Computed values

tetragonal Sc2AlGe2 (P4/mbm) was studied in r2SCAN (remark: metallic, and in good metals electrons carry most of the heat), where its bulk over shear modulus equals 1.56, its longitudinal sound speed equals 6.20 km/s, its transverse sound speed equals 3.65 km/s, its mean sound speed equals 4.04 km/s, its Debye temperature equals 458 K and its minimum lattice thermal conductivity equals 1.1 W/(m K). orthorhombic Hf7Sn8GeO32 (Fmmm) was studied in r²SCANh, where its calculated band gap with spin-orbit coupling equals 3.96 eV, its density equals 8.00 g/cm³ and its energy above competing phases equals 41 meV/atom. Within r²SCAN shifted to the HSE06 gap, cubic NpP2O7 is found to have an onset of direct absorption at 10 per μm of 5.81 eV, a direct absorption at 589 nm of 0.00 per μm and an efficiency of an ideal solar cell 0.5 μm thick by direct absorption of 0.1 %. In experiments on U3Si (I4/mcm), the formation enthalpy is -22 kcal/mol (298 K). Within HSE06, tetragonal U3Si (I4/mmm) (initial symmetry C2/m) (remark: doubtful: it includes the strain energy of another functional's geometry) is found to have a formation energy of -0.28 eV per atom. rhombohedral Li2TlBiCl6 (R-3) was studied in r²SCAN+rVV10, where its field gradient Vzz (Li) equals 0.00 ×10²¹ V/m², its field gradient Vzz (Tl) equals -9.18 ×10²¹ V/m², its field gradient's asymmetry (Tl) equals 0.00, its field gradient Vzz (Bi) equals 5.21 ×10²¹ V/m², its field gradient's asymmetry (Bi) equals 0.00 and its quadrupole coupling size (Bi) equals 53.2 MHz. rhombohedral Zr2V3Fe (R-3m) was studied in r2SCAN, where its absorption of a small sphere in water (400 to 700 nm) equals 12 μm²/μm³ and its absorption of a small sphere in water (700 to 1350 nm) equals 3.2 μm²/μm³. Fe3Rh3Ir2 (Pmmm) was studied in r2SCAN, where its volume equals 13.4 Å³ per atom. Within r²SCAN+rVV10, cubic ordered Hg0.125Cd0.875Te (F-43m) (temp. 300 K) is found to have a lattice thermal conductivity of 1.8 W/(m K), an isotopically pure lattice thermal conductivity of 1.8 W/(m K), a lattice thermal conductivity in 100 nm grains of 1.2 W/(m K), a lattice thermal diffusivity of 1.5 mm²/s, an isochoric heat capacity of 1.17 MJ/(m³ K) and a heat capacity weighted anharmonic linewidth percent of frequency of 3.4. Rb3SrCd2F9 (P-3m1) was studied in r2SCAN, where its hole mass (in the ab plane) equals 1.8 m_e and its hole mass (along c) equals 1.9 m_e. Within r2SCAN, tetragonal ZrTa5C2 (P4mm) is found to have a density of 13.81 g/cm³, an energy above competing phases of 112 meV/atom, a cohesive energy of 8.01 eV/atom and a states at Fermi level of 0.57 per eV per atom. Within r²SCAN+U, BaTi10O20 (P-1) is found to have an energy above hull of 11 meV/atom and a density of 4.04 g/cm³. Within r²SCAN with HSE06's shift, a-GeO2-ZrO2-Ta2O5 (23.3 mol% ZrO2 and 5.8 mol% Ta2O5, balance GeO2) (remark: a learned potential made the glass) is found to have a calculated Tauc gap of 5.124 eV and a refractive index at 633 nm of 1.822. CaGa7 (C2/m) was studied in r2SCAN, where its states at the Fermi level per eV per atom of its element (Ca 3d) equals 0.31, its states at the Fermi level per eV per atom of its element (Ga 4s) equals 0.080 and its states at the Fermi level per eV per atom of its element (Ga 4p) equals 0.19. Within r²SCAN+rVV10, monoclinic LaAgSe2 (Cc) is found to have an electron effective mass of 0.42 electron masses. CaMg5As4 (P-3m1) was studied in HSE12, where its lowest optical phonon at the zone centre (negative if imaginary) equals 62.24 cm⁻¹. CuZnMnSnSe4 (I-4) was studied in r²SCAN+rVV10, where its volume equals 24.6 Å³ per atom. Within r²SCAN with HSE06 band edges, a LaNi3/6H-SiC(0001) stack (remark: this method failed its lab check) is found to have an electron barrier of 1.09 eV and a hole barrier of 1.82 eV. monoclinic C4H10BN3 (P21/c) was studied in r²SCAN+rVV10 shifted to the HSE06 gap, where its refractive index at long wavelengths equals 1.65, its electronic permittivity equals 2.72, its refractive index at 589 nm equals 1.67, its birefringence at long wavelengths equals 0.094, its birefringence at 589 nm equals 0.098 and its Abbe number equals 42. triclinic Ni6Pt5 (P1) was studied in r2SCAN, where its magnetic moment equals 0.63 μB per atom. Measurements on Ba4Ta2O9 (P63/m) find a volume of 17.83 Å³/atom (diffraction). Within r2SCAN, Ba4Ta2O9 (P63/m) is found to have a volume of 17.7 Å³ per atom. As measured, SO2 (Aea2) at ambient pressure has a volume of 18.45 Å³/atom (143 K, diffraction). orthorhombic SO2 (Aea2) (at p = 2 GPa) was studied in rev-vdW-DF2, where its volume equals 15.2 Å³ per atom. Within r2SCAN, tetragonal Sr2Mg5Ga3 (P-4m2) is found to have a field gradient Vzz (Sr) of 3.14 ×10²¹ V/m², a field gradient's asymmetry (Sr) of 0.77, a quadrupole coupling size (Sr) of 23.2 MHz and a highest NQR line (Sr) of 3.67 MHz. Within r²SCAN + spin-orbit coupling, holes in Ca2AlTaO6 (P21/c) is found to have a Seebeck coefficient at 900 K (doping 1e+18 per cm³) of 900 μV/K, a Seebeck coefficient at 900 K (doping 1e+19 per cm³) of 702 μV/K, a Seebeck coefficient at 900 K (doping 1e+20 per cm³) of 504 μV/K and a Seebeck coefficient at 900 K (doping 1e+21 per cm³) of 306 μV/K. Within r2SCAN, monoclinic Ta2V4Ga3N3 (C2/c) is found to have a formation energy of -0.82 eV per atom.